PBE run on hexagonal CaNb2B6 (space group P6/mmm, hexagonal) finished: mass density = 5.45 g/cm^3, E_coh = 6.51 eV atom⁻¹, total DOS at the Fermi energy = 0.15 per eV per atom
LDA run on HfSiCSn (space group P3m1) (remark: doubtful: it includes the strain energy of another functional's geometry) finished: formation energy = 0.61 eV atom⁻¹
GW (G0W0@PBE) run on delafossite cuprous aluminate (space group R-3m, rhombohedral), P = 8 GPa finished: calculated minimum direct band gap = 3.473 eV
r2SCAN+U run on monoclinic Fe2SbO6 (space group C2, monoclinic) finished: largest atomic magnetic moment = 3.98 Bohr magnetons, saturation magnetic polarisation J_s = 0.12 T, E(lowest non-FM order) − E(FM) = -83.6 meV per magnetic atom
PBEsol run on A7 antimony finished: cell volume per atom = 29.9 Å³ per atom [measured: volume 30.20 Å³/atom (diffraction)]
PBE run on hexagonal LiIn3 (space group P63/mmc, hexagonal) finished: calculated band gap = 0.00 eV
HSE06 run on Na3N (space group Pm-3m) finished: calculated band gap = 0.00 eV
r²SCAN run on tetragonal Sr2ScAsS2 (space group I4/mmm, tetragonal) finished: cell volume per atom = 25.0 Å³ per atom
r²SCAN run on orthorhombic Cs2Lu2Sn3O10 (space group Cmcm, orthorhombic) finished: formation energy = -2.38 eV atom⁻¹
rSCAN run on PbGeSi4N8 (space group R3m) finished: electron band mass = 0.33 m0
r²SCAN run on Bi2SnTe2 (space group R-3m) finished: bandwidth of hyperbolic dispersion = 0.00 eV, metric chroma (C*) = 14, perceptual lightness L* = 73, colour coordinate a* = -4, b* color value (+ yellow, − blue) = -13, smallest principal value of ħω_p = 3.94 eV
r2SCAN+U run on triclinic Mn6V2O11 (space group P-1, triclinic) finished: mass density = 3.69 g/cm^3
HSE06+D3 run on B8Se6S9 (space group P63/m) finished: calculated min. direct gap = 2.60 eV, mass density = 2.29 g/cm^3, signed distance to the hull of all other phases (positive above) = 66 meV per atom
r²SCAN run on cubic YNi4Tl (space group F-43m, cubic) finished: formation energy = -0.24 eV atom⁻¹
PBE run on rhombohedral Ta5ReOs4 (space group R-3m, rhombohedral), NM calculation finished: shear modulus = 50 GPa, Young's modulus of elasticity = 140 GPa
r2SCAN+rVV10 run on tetragonal AgBaO2 (space group P4/mmm, tetragonal) finished: photon-energy span of the optically clear window above the lowest-lying plasmon mode = 0.00 eV, bandwidth of hyperbolic dispersion = 1.75 eV, metric chroma (C*) = 32, perceptual lightness L* = 57, colour coordinate a* = 19, b* color value (+ yellow, − blue) = 26